Computed values

TiNiCuAl [F-43m] by r²SCAN -> unit cell dimension a 5.909 Å, density ρ 6.346 g/cm^3, average nearest-neighbour interatomic distance 2.559 Å, shortest Ti–neighbor distance in the first coordination shell 2.559 Å, longest Ti–neighbour distance in the first coordination sphere 2.559 Å
orthorhombic NS₃Y₄ [Cmmm] by r²SCAN -> unit cell dimension a 7.724 Å, cell parameter along the b axis 10.79 Å, unit-cell parameter c 3.758 Å, density ρ 4.940 g/cm^3, average nearest-neighbour interatomic distance 2.590 Å
orthorhombic O₄SbSc [Cmmm], -2% biaxial strain in the (010) plane by r²SCAN -> unit cell dimension a 6.479 Å, cell parameter along the b axis 6.940 Å, unit-cell parameter c 3.075 Å, density ρ 5.541 g/cm^3, average nearest-neighbour interatomic distance 1.968 Å, shortest O–neighbor distance in the first coordination shell 1.916 Å
monoclinic CdHg₃Mg₄S₂Se₆ [Cm], +1% uniaxial strain along [010] by HSE06 -> unit cell dimension a 28.43 Å, cell parameter along the b axis 4.296 Å, unit-cell parameter c 7.329 Å, density ρ 5.183 g/cm^3, average nearest-neighbour interatomic distance 2.565 Å, shortest S–neighbor distance in the first coordination shell 2.453 Å
tetragonal CdS₃Zn₂ [I-4m2], +3% biaxial strain in the (001) plane by r²SCAN -> unit cell dimension a 4.019 Å, unit-cell parameter c 16.19 Å, density ρ 4.310 g/cm^3, average nearest-neighbour interatomic distance 2.394 Å, shortest Zn–neighbor distance in the first coordination shell 2.366 Å, longest Zn–neighbour distance in the first coordination sphere 2.367 Å
monoclinic ordered GaP₀.₅As₀.₅ [Cm] by HSE06 -> unit cell dimension a 14.63 Å, cell parameter along the b axis 3.929 Å, unit-cell parameter c 9.387 Å, density ρ 4.710 g/cm^3, average nearest-neighbour interatomic distance 2.390 Å, conventional-cell β 105.8 deg
Si [Ia-3], +2.4% uniaxial strain along [111] by r²SCAN -> unit cell dimension a 6.679 Å, density ρ 2.506 g/cm^3, average nearest-neighbour interatomic distance 2.322 Å, shortest Si–neighbor distance in the first coordination shell 2.319 Å, longest Si–neighbour distance in the first coordination sphere 2.418 Å, mean ε_trans -0.407 % [experimental value: Si (Si-III (gamma), cubic, Ia-3): density = 2.559 g/cm³ (metastable, after pressure release); unstrained Si (Ia-3): a = 6.628 Å (polycrystal, X-ray diffraction)]
tetragonal AlIn₄P₃Sb₂ [I-4m2], Te_Sb defect, 1 in 6 by r²SCAN -> unit cell dimension a 4.319 Å, unit-cell parameter c 30.62 Å, average distance from the dopant site to its 4 nearest neighbors 2.826 Å, volume change per atom 1.262 %
tetragonal GaNaO₄Zn₂ [I-42m] by r²SCAN -> unit cell dimension a 4.830 Å, unit-cell parameter c 8.384 Å, density ρ 4.881 g/cm^3, average nearest-neighbour interatomic distance 1.931 Å, shortest Zn–neighbor distance in the first coordination shell 1.986 Å, longest Zn–neighbour distance in the first coordination sphere 1.986 Å
Zn3S2Te [P3m1], I substituting for Te, 1 in 4 by r²SCAN -> unit cell dimension a 4.017 Å, unit-cell parameter c 9.865 Å, average distance from the dopant site to its 4 nearest neighbors 2.810 Å, volume change per atom 2.453 %
trigonal Nb₂O₉Pb₃Ti [P-3m1] by r²SCAN -> unit cell dimension a 5.677 Å, unit-cell parameter c 6.982 Å, density ρ 8.516 g/cm^3, average nearest-neighbour interatomic distance 2.157 Å
Co2ZnSi [Fm-3m], Ge substituting for Si, 1 in 8 by PBEsol -> unit cell dimension a 5.570 Å, average distance from the dopant site to its 8 nearest neighbors 2.436 Å, volume change per atom 0.767 %
AgVO2(IO3)2 [Pccn] by RPBE (remark: it relaxed far from the starting structure) -> unit cell dimension a 12.305 Å, cell parameter along the b axis 21.565 Å, unit-cell parameter c 13.986 Å
cubic CHfRu₃ [Pm-3m], Sc_Hf defect, 1 in 8 by r²SCAN -> unit cell dimension a 4.059 Å, average distance from the dopant site to its 12 nearest neighbors 2.891 Å, volume change per atom -0.035 %
Rh3Pt4 [Immm] by r²SCAN -> unit cell dimension a 2.749 Å, cell parameter along the b axis 3.878 Å, unit-cell parameter c 19.26 Å, density ρ 17.62 g/cm^3, average nearest-neighbour interatomic distance 2.732 Å, shortest Rh–neighbor distance in the first coordination shell 2.725 Å
hexagonal Al₅W [P6₃22], Si_W defect, 1 in 8 by r²SCAN -> unit cell dimension a 4.864 Å, unit-cell parameter c 8.906 Å, average distance from the dopant site to its 12 nearest neighbors 2.818 Å, volume change per atom 0.638 %
hexagonal CoIr₃ [P-6m2], Pd_Ir defect (next to 12 Ir), 1 in 27 by r²SCAN -> unit cell dimension a 2.698 Å, unit-cell parameter c 8.606 Å, average distance from the dopant site to its 12 nearest neighbors 2.737 Å, volume change per atom 0.118 %
orthorhombic ordered Sn₀.₇₅Ge₀.₂₅O₂ [Pmmm], +1% biaxial strain in the (010) plane by r²SCAN -> unit cell dimension a 3.164 Å, cell parameter along the b axis 6.569 Å, unit-cell parameter c 6.730 Å, density ρ 6.610 g/cm^3, average nearest-neighbour interatomic distance 1.999 Å, shortest O–neighbor distance in the first coordination shell 1.926 Å
rhombohedral Ge₃Sc₂Se₃Te₃ [R3m], at 4 GPa by r2SCAN+rVV10 -> unit cell dimension a 3.873 Å, unit-cell parameter c 60.74 Å, density ρ 5.854 g/cm^3, average nearest-neighbour interatomic distance 2.685 Å, shortest Sc–neighbor distance in the first coordination shell 2.634 Å, longest Sc–neighbour distance in the first coordination sphere 2.916 Å
cubic MoV [Pm-3m] by r²SCAN -> unit cell dimension a 3.057 Å, density ρ 8.538 g/cm^3, average nearest-neighbour interatomic distance 2.647 Å
orthorhombic ordered Sn₂.₅Si₁.₅Pb [Imm2] by r²SCAN -> unit cell dimension a 4.359 Å, cell parameter along the b axis 4.446 Å, unit-cell parameter c 32.22 Å, density ρ 5.808 g/cm^3, average nearest-neighbour interatomic distance 2.688 Å, shortest Sn–neighbor distance in the first coordination shell 2.631 Å
BiMn2O5 [Pbam] by PBE -> unit cell dimension a 7.594 Å, cell parameter along the b axis 8.615 Å, unit-cell parameter c 5.766 Å [experimental value: a = 7.53, b = 8.528, c = 5.754 Å (orthorhombic Pbam, phase P1 (magnetic ground state), 10 K, synchrotron powder XRD, on the paper's own axes)]
cubic AuInSn [F-43m], Hg_In defect, 1 in 8 by r²SCAN -> unit cell dimension a 6.626 Å, average distance from the dopant site to its 4 nearest neighbors 2.924 Å, volume change per atom -0.270 %
LaBiO2Se [P21/m], +1.5% uniaxial strain along [001] by r²SCAN -> unit cell dimension a 6.834 Å, cell parameter along the b axis 4.083 Å, unit-cell parameter c 7.997 Å, density ρ 7.147 g/cm^3, average nearest-neighbour interatomic distance 2.483 Å, shortest La–neighbor distance in the first coordination shell 2.413 Å